Calculated properties

Compound	Symmetry	Case	Theory	Result	experiment
MgBa2C6O6N6	R-3	-	r²SCAN	volume 11 Å³ per atom	volume 11.37 Å³/atom (153 K, diffraction)
CdCu2SiTe2Se2	Fmm2	missing Si atom	r2SCAN+rVV10 with HSE06 band edges	unpaired electrons (charge -1) 1; unpaired electrons (charge -2) 0.00	-
Ir3TiY2	P63/mmc	-	r²SCAN	unscreened plasma energy of free electrons 2.86 eV; least unscreened plasma energy over polarisations 2.03 eV; lowest plasmon 12.94 eV; sunlight absorbed by an opaque piece 44 %; daylight through a 10 nm film 21 %; width of hyperbolic range 0.00 eV	-
HfAg2F6	P-62m	H interstitial defect, in the growth that favours it most	r2SCAN with HSE06 band edges	formation energy with Fermi level in mid gap 1.61 eV	-
ScCd2RbBr8	C2/m	-	r2SCAN+rVV10	energy above hull 83 meV/atom; cohesive energy 3.07 eV/atom; density 4.18 g/cm³	-
3R-InCuO2	-	Sn substitutional on In	r2SCAN with HSE06 band edges	transition level above valence band (+1/0) 1.59 eV; transition level below conduction band (+1/0) 0.10 eV	-
CoCa2Si2O7(100) slab	P-421m	outermost layer O, subsurface Ca	r2SCAN+U	outer atoms move out from slab middle (O) -0.28 Å	-
Pt8CaBaB2	P6/mmm	-	r²SCAN	resistivity times mean free path along worst axis 25.0 ×10⁻¹⁶ Ω m²	-
normal spinel Al2MgO4	-	-	LDA	longitudinal speed of sound 9.65 km/s; transverse speed of sound 5.32 km/s; Debye temperature 829 K	longitudinal speed of sound 10 km/s (298 K), transverse speed of sound 5.65 km/s (spinel, isotropic polycrystalline average), Debye temperature 884 K (spinel, from elastic constants)
ZrLuSb	I4/mmm	-	r²SCAN	volume 24 Å³ per atom	-
Au2Sb2TeSe	P-1	(01-1) surface	r2SCAN+rVV10	surface energy 0.5 J/m²	-
C15H11NO4	P-1	-	r2SCAN+rVV10	bulk modulus 15 GPa	-
YAlB2O6	C2/c	-	an estimate of Ce³⁺'s light (r2SCAN+U ΔSCF and a learned potential's force constants)	estimated Stokes shift of Ce³⁺ 0.20 eV; estimated width of each of Ce³⁺'s two emission bands at 300 K 193 meV	-
Mo2Ti3Si3	Amm2	-	r²SCAN	plasma frequency 2.01 eV; rms Fermi velocity 2.02 ×10⁵ m/s; resistivity times mean free path 27.2 ×10⁻¹⁶ Ω m²; lowest plasma frequency 1.63 eV; highest plasma frequency 2.58 eV; resistivity times mean free path along best axis 17.7 ×10⁻¹⁶ Ω m²	-
InRhHfMg(100) slab	P4mm	outermost layer a half-occupied layer of RhIn, subsurface MgHf	r²SCAN	work function 3.8 eV	-
Na2UGeSe4	P2/m	-	r2SCAN+rVV10	distance to the next valence band of its spin 0.37 eV	-